First-principles data

## Ba3LaPt2O9 [C2/c]
r2SCAN meta-GGA results
bare plasma frequency ωpl: 0.54 eV
rms Fermi velocity ⟨v_F²⟩^(1/2): 0.72 ×10⁵ m/s
product of electrical resistivity ρ and carrier mean free path λ: 137 ×10⁻¹⁶ Ω m²
ħω_p,min: 0.40 eV
largest intraband plasma frequency: 0.68 eV
figure of merit ρλ along the optimal transport axis: 93.8 ×10⁻¹⁶ Ω m²

## Pd6InO8 [Fm-3m]
r2SCAN meta-GGA results
absorption cross section per particle volume (C_abs/V) for a small sphere immersed in water, 400 to 700 nm: 8.2 μm²/μm³
absorption cross section per particle volume (C_abs/V) for a small sphere immersed in water, 700 to 1350 nm: 1.1 μm²/μm³

## Rb4Y3PuO8 [R-3m]
r2SCAN+U results
average Rb Bader charge: 0.80 e
average Y Bader charge: 2.17 e
average Pu Bader charge: 2.01 e
average O Bader charge: -1.47 e

## ScNbRu2 [P4/mmm]
r2SCAN meta-GGA results
absorption cross section per particle volume (C_abs/V) for a small sphere immersed in water, 400 to 700 nm: 7.9 μm²/μm³
absorption cross section per particle volume (C_abs/V) for a small sphere immersed in water, 700 to 1350 nm: 3.6 μm²/μm³

## LiGaSnF6 [P312]
r2SCAN meta-GGA results
average Li Bader charge: 0.92 e
average Ga Bader charge: 2.19 e
average Sn Bader charge: 1.72 e
average F Bader charge: -0.80 e

## CsSbH2Cl8 [P-1], antimony self-interstitial (Sb_i)
r2SCAN+rVV10 with HSE06 band edges results
remark: further charges may be stable
E_ZPL (hole capture, initial charge 0): 1.97 eV
relaxation energy for hole capture in charge state 0: 0.70 eV
average phonon energy for hole capture in charge state 0: 29 meV
lower-bound estimate of the Huang–Rhys parameter S for hole trapping in charge state 0: 23.8
classical hole capture barrier (q = 0): 0.57 eV
emission maximum assuming radiative hole capture by a center of charge 0: 1.27 eV

## K2PbIn2O6 [C2/m]
r2SCAN meta-GGA results
occupation n_5s per In atom: 0.6
centre of gravity of the occupied In 5s states with respect to the top of the valence band: -4.00 eV
occupation n_5p per In atom: 0.7
centre of gravity of the occupied In 5p states with respect to the top of the valence band: -2.29 eV
occupation n_2p per O atom: 5.0
centre of gravity of the occupied O 2p states with respect to the top of the valence band: -1.40 eV

## Cs5Au2OI [Immm]
r2SCAN+rVV10 results
a-axis hole effective mass: 0.35 m_e

## Dy6Zn23 [Fm-3m]
r2SCAN meta-GGA results
average Dy Bader charge: 1.35 e
average Zn Bader charge: -0.34 e

## BeCd3S4 [I-42m]
HISS+SOC results
theoretical energy gap: 3.16 eV

## alpha-ZnP2 [P4_32_12], 600 K
r2SCAN meta-GGA results
third-order anharmonic force in classically sampled thermal configurations as a percent of the harmonic force: 23
four-phonon percentage of the total scattering rate of heat-carrying phonons: 11
percentage of lattice thermal conductivity from wave-like tunnelling: 3

## CsBaSi2NH6F22 [P1], start: r²SCAN
derived from DFT (r2SCAN) results
r²SCAN bandgap before the G₀W₀ correction: 4.75 eV

## MgMoO4 [Cmcm]
MS1 results
remark: doubtful
electron band mass: 3.17 m_e

## WTaNbAl9 [Fmm2]
DFT (PBEsol) results
compression modulus: 142 GPa

## SbAs [R3m]
HSE06+D3 results
theoretical energy gap: 0.00 eV
measured: band gap = 0 eV (metallic, no gap)

## Cu3Se2 [R32], at 16 GPa
r2SCAN meta-GGA results
volume: 14.6 A^3/atom
measured: Cu3Se2 (P-421m) at ambient pressure: volume = 17.54 Å³/atom (diffraction)

## Zr5Ru4Pt [P4/mmm]
r2SCAN meta-GGA results
volume: 17.6 A^3/atom

## ZnIn2Te4 [I-4]
HSE06 + spin-orbit coupling results
ratio of a-axis electrical conductivity to relaxation time at 900 K without doping: 0.00060 ×10¹⁸ per Ω m s
undoped electrical conductivity over relaxation time along the c axis at 900 K: 0.00042 ×10¹⁸ per Ω m s

## PbFeO(BO3) [Pnma]
r2SCAN+U results
remark: without LO-TO splitting
maximum zone-center phonon frequency (no LO-TO splitting): 1297 cm-1

## Sc4PN2 [Cmcm]
r2SCAN meta-GGA results
scandium 3d density of states at the Fermi energy per eV per scandium atom: 0.62
phosphorus 3p density of states at the Fermi energy per eV per phosphorus atom: 0.036
nitrogen 2p density of states at the Fermi energy per eV per nitrogen atom: 0.049

## AgF2H [R-3m]
DFT-LDA results
volume: 13.3 A^3/atom

## YNiPb [Pnma]
r2SCAN meta-GGA results
per cent change in a-axis length for a unit-cell volume change of 1 per cent: 0.44
axial strain εb (%) at a volume strain of 1%: 0.34
per cent change in c-axis length for a unit-cell volume change of 1 per cent: 0.22

## SrCa2Te3 [P-3m1]
DFT (PBEsol) results
lowest zone-center optical phonon frequency (negative if imaginary): 68.84 cm-1
direction-averaged optical dielectric constant: 6.670
mean coefficient of linear thermal expansion at T = 300 K: 15.14 ×10⁻⁶ K⁻¹
CTE perpendicular to c at 300 K: 15.34 ×10⁻⁶ K⁻¹
linear thermal expansion coefficient parallel to the c axis at 300 K: 14.72 ×10⁻⁶ K⁻¹
heat-capacity-weighted average of the mode Grüneisen parameters at 300 K: 1.437

## NpAl2 [Fd-3m]
r2SCAN meta-GGA results
magnitude of ms(Np) with SOC: 3.65 Bohr magnetons

## Ca2ScPd9 [P4/mmm]
r2SCAN meta-GGA results
avg. Im ε_inter for λ from 800 to 2500 nm: 18

## SrAu2S2 [I4_1/amd], hydrogen at an interstitial site (H_i), in the growth regime where the defect forms most readily
r2SCAN+rVV10 with HSE06 band edges results
defect formation energy of the +1 charge state for EF at the valence band edge: 0.43 eV
defect formation energy of the -1 charge state for EF at the valence band edge: 3.62 eV

## YHO [R-3m]
r2SCAN meta-GGA results
electron band mass: 0.84 m_e

## RbMgHF2 [P4/mmm]
r2SCAN meta-GGA results
zz component of the F electric-field-gradient tensor in its principal axis system: 5.49 ×10²¹ V/m²
η of the EFG at F: 0.10

## Cs4La3PuO8 [R-3m]
r2SCAN meta-GGA results
net spin moment: 0.31 Bohr magnetons per atom

## Sr3CaPtO6 [R-3c]
r2SCAN meta-GGA results
band center of the strongest IR absorption: 403 cm-1
IR intensity of the most intense mode: 1175 km/mol
sum of infrared (IR) band intensities: 6260 km/mol
highest infrared-active longitudinal optical mode frequency: 612 cm-1

## zinc-blende GaAs [F-43m], Zn on Ga's site next to a vacancy of As
r2SCAN meta-GGA results
remark: the host may rearrange around Zn_Ga–v_As(-2)
trap level Et − Ev (0/-2): 0.87 eV

## Y2AgAl [Pmma]
r2SCAN meta-GGA results
ρλ figure of merit along the worst transport axis: 23.4 ×10⁻¹⁶ Ω m²